Simulation summary

At the r²SCAN level, Sr2Ag4SnGe3 [P-4m2] shows a Drude plasma energy ħΩ_p of 5.03 eV, a root-mean-square Fermi velocity of 7.41 ×10⁵ m/s, a resistivity–mean free path product (ρλ) of 14.8 ×10⁻¹⁶ Ω m², a min. plasma freq. of 4.34 eV, an ω_p,max of 5.35 eV and a resistivity × MFP along the best axis of 13.1 ×10⁻¹⁶ Ω m².

At the r²SCAN level, InGa2N3 [Cmc21] shows an electronic contribution to the dielectric constant of 6.13, a lowest zone-center optical phonon frequency of 114 cm-1, a maximum zone-center phonon frequency with LO-TO splitting of 704 cm-1 and a mean infrared-active phonon frequency of 445 cm-1. Experimentally, InGa2N3 (alloy, P63mc) has an electronic permittivity of 5.48 (film, NIR-UV spectroscopic ellipsometry).

According to r²SCAN, TiNi austenite has an interband ε_2 at 3 eV of 25 and an interband ε_2 at 5 eV of 9.0.

At the r²SCAN level, CuGaTeS [Cc] (at 300 K) shows an upper cut-off frequency enclosing 50% of the integrated spectral thermal conductivity κ(ω) for 100 nm grains of 48 cm-1 and an upper cut-off frequency enclosing 90% of the integrated spectral thermal conductivity κ(ω) for 100 nm grains of 106 cm-1.